DFT results

crystal; symmetry; case; expt.; method; remark; result
LiTaIrAl; F-43m; temperature: 300, mass of: Al, mass: 1.0; -; Boltzmann equation in r2SCAN, with Al's mass set to 1; -; "average lattice thermal conductivity at 300 K (BTE, r2SCAN) with the atomic mass of one element changed 65.63 W m-1 K-1; lattice thermal conductivity along the most conductive direction at 300 K (BTE, r2SCAN, atomic mass of one element changed) 65.63 W m-1 K-1; minimum over directions of the lattice thermal conductivity κ_l at 300 K from r2SCAN Boltzmann transport with mass substitution on one element 65.63 W m-1 K-1; r2SCAN-BTE phonon thermal conductivity anisotropy factor (highest/lowest direction) at 300 K after changing the atomic mass of one element 1.00; orientationally averaged lattice thermal conductivity κ_l at 300 K with monoisotopic elements and mass substitution on one species (Peierls–Boltzmann equation, r2SCAN) 68.07 W m-1 K-1; mean relative phonon linewidth at 300 K (BTE, r2SCAN, one element's mass changed) 0.12 %"
MgMn₂O₄; I4₁/a; -; MgMn2O4 (tetragonal spinel, I41/amd): bulk modulus 156 GPa (high-pressure synchrotron powder XRD); r2SCAN+U; -; "first-order pressure coefficient of the electronic gap 1.2 meV/GPa; calculated change in band gap per unit volumetric strain -0.20 eV; calculated direct band gap deformation potential ∂E_g,dir/∂ln V 0.03 eV; volume scaling exponent of the magnetic moment 0.20; bulk modulus B 161 GPa"
FrAm(PO₄)₂; C2/m; -; -; DFT (r2SCAN); -; "nearest-neighbour bond length d(P–O) 1.49 angstrom; nearest-neighbour bond length d(Am–O) 2.13 angstrom; nearest-neighbour bond length d(Fr–O) 3.25 angstrom"
PbVO₃; P2₁/m; ferromagnetic (010) planes stacked antiferromagnetically; -; ωB97X; -; calculated bandgap energy 8.17 eV
orthorhombic PtOF2; Pca21; Tb substitutional on Pt; -; hybrid DFT (HSE06); "further charges may be stable; 4f levels left out"; "(0/-) CTL above the VBM 0.71 eV; (0/-) CTL below the CBM 1.70 eV"
La₃AlO₆; Cmc2₁; -; -; DFT (r2SCAN); -; "highest principal lattice thermal conductivity (LTC) at 300 K from an r2SCAN phonon BTE calculation 4.09 W m-1 K-1; ratio of lattice thermal conductivity to coefficient of linear thermal expansion at 300 K (r2SCAN) 0.33 MW/m"
Hf₂O₃; P-4m2; -; -; DFT (r2SCAN); -; formation energy from the elements -3.32 eV per atom
HfSe3; P21/m; (100) surface, ending in Se over Se and Hf, from the bulk band edges; -; hybrid DFT (HSE06); -; surface electron affinity 4.48 eV
InV₃O₉; C2/c; holes; -; r2SCAN + spin-orbit coupling; The holes are so heavy that they may hop rather than move in bands, which the calculation assumes; "S (300 K, doping 1e+18 cm⁻³) 740 μV/K; S (300 K, doping 1e+19 cm⁻³) 542 μV/K; S (300 K, doping 1e+20 cm⁻³) 343 μV/K; S (300 K, doping 1e+21 cm⁻³) 143 μV/K"
Cu₂MgSiSe₃.₅₈₃S₀.₄₁₇; Pmn2₁; random alloy; -; hybrid DFT (HSE06); -; "calculated electronic band gap E_g with SOC included 2.18 eV; calculated bandgap bowing coefficient b 0.16 eV"
HfCo₂Zn; P4/mmm; -; -; DFT (r2SCAN); -; abs(m_spin) on Co (SOC) 1.06 μ_B
CuNiF₆; R-3; for T = 600 K; -; r2SCAN+U; -; "median phonon MFP for thermal transport 10 nm; median heat-carrier speed 3.3 km/s; median relaxation time of heat-carrying phonons 2.7 ps"
Fe2F5·2H2O; C2/c; -; -; r2SCAN+U; -; "average Fe Bader charge 1.89 e; average O Bader charge -1.24 e; average H Bader charge 0.64 e; average F Bader charge -0.77 e"
cubic PbTe(111)/orthorhombic TlI(010); -; -; -; r2SCAN+rVV10; -; "work per unit area to separate the interface into two free surfaces 0.303 J m-2; closest atomic contact across the interface 3.31 angstrom; interface dipole potential -0.0866 eV"
LaNiCu2; P-1; -; -; DFT (r2SCAN); -; "intraband plasma frequency 3.24 eV; square root of the mean-square Fermi velocity 3.61 ×10⁵ m/s; bulk resistivity × electron mean free path 18.8 ×10⁻¹⁶ Ω m²; smallest principal plasma frequency 2.68 eV; largest principal plasma frequency 3.98 eV; ρλ product along the best axis 13.7 ×10⁻¹⁶ Ω m²"
MgSnP₂; P-4m2; temperature: 300; -; DFT (r2SCAN); -; lattice thermal conductivity along the c axis at 300 K (BTE, r2SCAN) 22.54 W m-1 K-1